Calculated properties

| Formula | Space group | System | Method | Remark | Result | experimental value |
|---|---|---|---|---|---|---|
| Gd3NiGa5 | P-62m | - | r2SCAN meta-GGA | - | principal EFG component V_zz at the Gd site -10.3 ×10²¹ V/m²; Gd-site field-gradient asymmetry parameter 0.04; Gd quadrupolar coupling constant C_Q (absolute value) 315 MHz; highest ν_NQR(Gd) 158 MHz; principal EFG component V_zz at the Ni site 3.10 ×10²¹ V/m²; Ni-site field-gradient asymmetry parameter 0.02 | - |
| NiTiO3 (0001) with a WC (11-20) overlayer | - | - | r2SCAN+rVV10 | - | shortest interatomic distance across the interface 1.98 angstrom; dipole-induced potential shift at the interface 1.49 eV | - |
| LuPb3 | Pm-3m | - | r2SCAN meta-GGA | elastically unstable | elastic modulus c11 51.0 GPa; elastic modulus c12 57.8 GPa; elastic modulus c44 15.3 GPa | - |
| SnP | R3m | - | r2SCAN meta-GGA | - | total magnetic moment per atom 0.0 μB/atom | - |
| Se2S | P1 | conduction electrons | HSE06 + SOC | - | peak relaxation-time-normalized power factor at 300 K 8.0 ×10¹⁰ W/(m K² s); peak relaxation-time-normalized power factor at 600 K 19 ×10¹⁰ W/(m K² s); peak relaxation-time-normalized power factor at 900 K 32 ×10¹⁰ W/(m K² s) | - |
| ScZr4N5 | C2/m | - | r2SCAN meta-GGA | - | atomic volume 12 Å³/atom | - |
| CaMnBi2 | P4/nmm | - | r2SCAN+rVV10 | - | unscreened intraband plasma energy 4.60 eV; lowest unscreened intraband plasma energy over electric-field directions 0.34 eV; lowest plasmon energy 13.83 eV; α_s (opaque sample) 49 %; VLT (10 nm film) 38 %; hyperbolic window width 0.96 eV | - |
| Nb5Sn2Ge | I4/mcm | - | r2SCAN meta-GGA | - | L* 77; color coordinate a* 0.00; CIELAB b* 3; chroma (C*_ab) 3 | - |
| Zr5TaC6 | C2/m | - | r2SCAN meta-GGA | - | free-carrier plasma frequency 4.44 eV; Fermi velocity v_F (rms) 7.47 ×10⁵ m/s; λ × ρ_0 18.9 ×10⁻¹⁶ Ω m²; lowest free-carrier plasma energy 4.35 eV; ω_p,max 4.55 eV; resistivity–mean free path product along the best axis 18.1 ×10⁻¹⁶ Ω m² | - |
| Ag4ZnS3 | Pm | - | r2SCAN+rVV10 | - | atomic volume 20 Å³/atom | - |
| SrNb2O6 | P-31m | -2.4% biaxial strain in the (0001) plane | vdW-DF3-opt1 | - | calculated direct gap E_g,dir 3.875 eV | unstrained SrNb2O6 (P21/c): band gap = 4.18 eV (powder, UV-vis diffuse reflectance absorption edge) |
| Heusler MgPd2Sb | - | - | r2SCAN meta-GGA | - | electrical resistivity at 300 K 30 μΩ cm | - |
| Sr2SnO4 | Cmce | La substituting for Sr | HSE06 hybrid DFT | - | (+1/0) thermodynamic transition level above the valence band edge 4.59 eV; donor ionization energy (+1/0) 0.02 eV | - |
| ordered Mg0.5Cd0.5SnAs2 | I-4 | - | r2SCAN+rVV10 | - | mass per unit volume 5.06 g/cm³; energy above the convex hull of competing phases 0 meV/atom; cohesive energy per atom 3.08 eV/atom | - |
| SnGe3 | P-4m2 | +1% biaxial strain in the (001) plane | MN15-L | - | electronic DOS in a window of about ±0.2 eV centered on the Fermi energy 0.021 states/eV per atom | - |
| BaLaAl2Ge2 | P-3m1 | - | HSE06 hybrid DFT | - | electronic DOS in a window of about ±0.2 eV centered on the Fermi energy 0.338 states/eV per atom | - |